Calculated properties

- Gd$_3$Pb$_7$ (Cmmm): GGA-PBEsol computed band gap 0.0 eV
- Lu$_3$ScHfN$_4$ (Cm): WC computed band gap 0.0 eV
- CaBiCr$_2$O$_8$ (F222): r2SCAN+U computed band gap 0.0 eV
- C4H12Br4FeP (F-43m), at 0.5 GPa: HISS computed band gap 3.6 eV
- LiAlAs$_2$O$_7$ (C2): r2SCAN+rVV10 computed band gap 4.3 eV
- Hf$_3$BeB$_4$C (P$\bar{6}$m2): r²SCAN computed band gap 0.0 eV
- Rb2PdF3Cl (Amm2): HSE06 computed band gap 3.6 eV
- AuAlTe$_2$ (Ibam): HSE06 computed band gap 1.4 eV
- HfZr$_2$Ni$_2$Pd$_2$As$_4$ (Pm): HSE06 computed band gap 0.0 eV
- C$_{20}$H$_{14}$O$_2$ (P$\bar{1}$): HSE06 computed band gap 3.6 eV
- InAl4As2Sb3 (Cm): r²SCAN computed band gap 1.2 eV
- (O$_2$)PbF$_5$ (P$\bar{1}$): HSE06 computed band gap 2.9 eV
- ThCr2Si2-type SrCo$_2$Si$_2$: HSE06 computed band gap 0.0 eV
- InGa$_7$Te$_3$Se$_5$ (P3m1), (0001) biaxial strain, ε = -1.5%: GW (G0W0 from r2SCAN) computed band gap 1.1 eV
- Cs$_4$Pb$_3$F$_{10}$ (I4/mmm): HSE06 computed band gap 4.1 eV
- NaCuSe$_3$ (C2/c): HSE06 computed band gap 0.0 eV
- Sr$_3$Ni$_6$Sb$_4$P$_2$ (Immm): HSE06 computed band gap 0.0 eV
- Y4Ru2Zn2BC (P4/mmm), 1 + 1 superlattice: WC computed band gap 0.0 eV
- BaCaBiBr (R$\bar{3}$m), in the BaCaSbBr lattice: DD-r2SCANH computed band gap 3.0 eV
- Nb$_2$Se$_9$ (C2/c): HSE06 computed band gap 1.4 eV
- Rb$_2$ZrS$_3$ (Cmcm): HSE06 computed band gap 2.6 eV
- ordered BaSe$_{0.5}$Te$_{0.5}$ (R3m): r2SCAN0 computed band gap 3.6 eV
- ordered Ga$_{0.25}$Al$_{0.75}$N (Pm): GW (G0W0 from HSE06) computed band gap 5.8 eV; vs experiment: Ga0.25Al0.75N (alloy, wurtzite, P63mc): band gap = 5.25 eV (film, 300 K, deep-UV photoluminescence)
- Ra$_3$SrTe$_4$ (Cmmm): HSE06 computed band gap 2.5 eV
- CsK$_2$Na$_3$Br$_6$ (C2/m): HSE06 computed band gap 5.3 eV
- Ba$_2$BiNbO$_6$ (R$\bar{3}$): HSE06 computed band gap 3.2 eV; vs experiment: Ba2BiNbO6 (double perovskite, R-3): band gap = 2.8 eV (film, 300 K, UV-vis-NIR absorption)
- LuPS$_4$ (P$\bar{1}$): HSE06 computed band gap 3.0 eV
- Tm, slab model of the (001) surface, approximately 8 Å thick, with Zr on the outermost Tm sites: PBEsol+U computed band gap 0.0 eV
- Tl$_4$TiO$_4$ (P4$_2$/n): r²SCAN computed band gap 2.2 eV
- ordered Cd$_{0.25}$Zn$_{0.75}$Se (I$\bar{4}$2m): DD-RSH-CAM with spin-orbit coupling computed band gap 2.6 eV; vs experiment: Cd0.25Zn0.75Se (alloy, F-43m): band gap = 2.46 eV (film, 15 K, photoluminescence)
- ordered Rb$_2$Te$_{0.5}$S$_{0.5}$ (P4/mmm): HSE06 computed band gap 2.7 eV
- Ba4Rh2AgAuN2 (I4/mmm): GGA-PBEsol computed band gap 0.0 eV